Simulation summary

SrFe2(SeO3)4 in P2/m | r²SCAN+U and HSE06 | position of the strongest infrared absorption band 634 cm⁻¹ | intensity of the strongest IR band 3157 km/mol | ΣI_IR 14935 km/mol | largest ω$_{LO}$ among the polar modes 886 cm⁻¹
MgMn$_{5}$O$_{8}$ in I$\bar{4}$m2 | r²SCAN+U (remark: the magnetic order is undecided) | max. atomic moment 4.01 μB | saturation magnetisation μ_0M_s 0.37 T | energy of the lowest non-ferromagnetic order relative to the ferromagnetic state -43 meV per magnetic atom
Sr$_{2}$CaZn$_{6}$ in P6/mmm | DFT (r2SCAN) | resistivity–mean free path product along the worst axis 12.1 ×10⁻¹⁶ Ω m²
C$_{22}$H$_{16}$Ag$_{4}$N$_{14}$O$_{12}$ in P$\bar{1}$ | r²SCAN+rVV10 | E above hull 107 meV atom⁻¹ | crystal binding energy relative to isolated atoms 5.15 eV/atom | calculated density 2.74 g/cm³
A15 Mo$_{3}$Ge, (111) surface | DFT (r2SCAN) | WF 4.14 eV
K$_{2}$AgPu$_{2}$S$_{6}$ in C2/m | hybrid DFT (HSE06) | computed bandgap 0.72 eV
cubic SrF2 in Fm-3m | DFT (r2SCAN) | mean atomic volume 16.2 Å^3/atom; vs experiment: volume = 15.54 Å³/atom (diffraction)
Nb$_{3}$Cl$_{8}$ in R$\bar{3}$m | r²SCAN+rVV10 | magnetic moment per atom 0.00 μB per atom
Ti$_{3}$CSb in Cmcm | DFT (r2SCAN) | bulk modulus B 144 GPa
β-W(111)/BaMg$_{2}$Sb$_{2}$(0001) interface | r²SCAN+rVV10 | shortest interatomic distance across the interface 2.70 Å | interface dipole barrier 1.37 eV
LiBr(100)/CaP(10$\bar{1}$0) interface | r²SCAN+rVV10 | work of separation 0.792 J m-2 | shortest interatomic distance across the interface 2.38 Å | interface dipole barrier 0.0864 eV
RbCl(100)/SnO$_{2}$(100) interface, fit 2 | r²SCAN+rVV10 | work of separation 0.463 J m-2 | shortest interatomic distance across the interface 2.61 Å | interface dipole barrier -2.66 eV
Fr2NiH4 in I4/mmm, at 1.5 GPa | hybrid DFT (HSE06) | strong-absorption onset (α = 10 μm⁻¹) 4.281 eV | reflectivity R(λ = 589 nm) 8.440 % | 589 nm refractive index 1.819 | imaginary refractive index (589 nm) 0.000 | 193 nm refractive index 1.587 | imaginary refractive index (193 nm) 0.391
SrAu$_{2}$Si in Cmcm | DFT (r2SCAN) | Re(ε) at 633 nm -0.05 | optical dielectric constant (imaginary part, 633 nm) 14
Ca$_{2}$Pd$_{2}$Bi in Immm | DFT (r2SCAN) | elastic modulus c$_{11}$ 121 GPa | elastic modulus c$_{12}$ 86.6 GPa | elastic modulus c$_{13}$ 31.8 GPa | elastic modulus c$_{22}$ 91.7 GPa | elastic modulus c$_{23}$ 34.8 GPa | elastic modulus c$_{33}$ 98.1 GPa
LaNiGaN in P4/nmm | DFT (r2SCAN) | shortest Ga–N bond length 1.98 Å | shortest Ni–Ga bond length 2.36 Å | shortest La–N bond length 2.43 Å
CaAl4O7 in C2/c | hybrid DFT (HSE06) | computed min. direct gap 5.83 eV
Tl2CdGeTe4 in I-42m | r²SCAN+rVV10 | shear modulus of elasticity 13.5 GPa | tensile modulus 34.7 GPa | negative ratio of transverse to axial strain 0.29 | calculated density 7.24 g/cm³ | bulk modulus of elasticity 26.9 GPa | Ranganathan–Ostoja-Starzewski anisotropy index 0.29
Ba$_{3}$LaCd$_{4}$ in P4/mmm | DFT (r2SCAN) | La local moment 0.12 μB
Zr$_{2}$Ti$_{2}$CrN$_{5}$ in I4/mmm | r²SCAN+rVV10 (remark: doubtful: it includes the strain energy of another functional's geometry) | heat of formation -1.73 eV/atom
Na$_{2}$Mn$_{3}$Cl$_{8}$ in R$\bar{3}$m, (10$\bar{1}$1) surface, half a plane of Cl termination above Na, from the bulk band edges | hybrid DFT (HSE06) | surface ionization potential 7.81 eV
NbMoPtNi in Pmmm | SCAN (remark: doubtful: it includes the strain energy of another functional's geometry) | heat of formation -0.38 eV/atom
AgBi$_{2}$IrO$_{8}$ in Cmmm | DFT (r2SCAN) | elastic modulus c$_{55}$ 52.3 GPa | elastic modulus c$_{66}$ 24.6 GPa
CrZr$_{3}$Te$_{8}$ in R$\bar{3}$m | r²SCAN+rVV10 | DOS at E$_{F}$ 0.26 per eV per atom
CaAg2GeSi in I4mm | MACE-MPA-0 (machine-learned potential) | bulk modulus B 64 GPa
BaCu$_{2}$S$_{2}$(001)/LaScO$_{3}$(111) interface | r²SCAN+rVV10 | work of separation 1.35 J m-2 | shortest interatomic distance across the interface 1.90 Å | interface dipole barrier 1.97 eV
TlLaGeSe$_{4}$ in Pbca, N substitutional on Se, Wyckoff position 8c at (0.09, 0.66, 0.7), growth conditions giving the defect its lowest formation energy | r²SCAN+rVV10 with HSE06 band edges | E$_{form}$ (E$_{F}$ at midgap) 2.13 eV
Ta$_{4}$Pt$_{2}$C$_{3}$ in P$\bar{3}$m1 | DFT (r2SCAN) | heat of formation -0.62 eV/atom
La$_{3}$Ni$_{2}$Cu$_{9}$ in Immm | DFT (r2SCAN) | V$_{zz}$ at the Ni nucleus -1.05 ×10²¹ V/m² | asymmetry parameter of the electric field gradient at Ni 0.22 | magnitude of the Ni quadrupole coupling constant 4.12 MHz | highest nuclear quadrupole resonance frequency of nickel 2.07 MHz
RbAu5 in P6/mmm, (11-21) surface, ending in Au over RbAu4 and, on the other side, ending in RbAu4 over Au | DFT (r2SCAN) | avg. surface energy γ$_{s}$ 0.67 J m-2 | average of the principal surface stresses (mean of both faces, tension positive) 1.2 N/m
RuSc$_{0.767}$Al$_{0.233}$ in Pm$\bar{3}$m, randomly substituted solid solution | DFT (r2SCAN) | alloy formation energy relative to the end members 14.4 meV atom⁻¹ | enthalpic interaction parameter 0.161 eV per shared site | calculated density 7.56 g/cm³ | relative volume deviation from Vegard's law 0.2 %
AlF3 in Cmcm, self-trapped hole | DFT (r2SCAN) | self-trapping energy 1.66 eV | energy level above the valence band maximum 4.27 eV | distortion energy E$_{dist}$ 2.61 eV | hopping activation energy E$_{a}$ 0.72 eV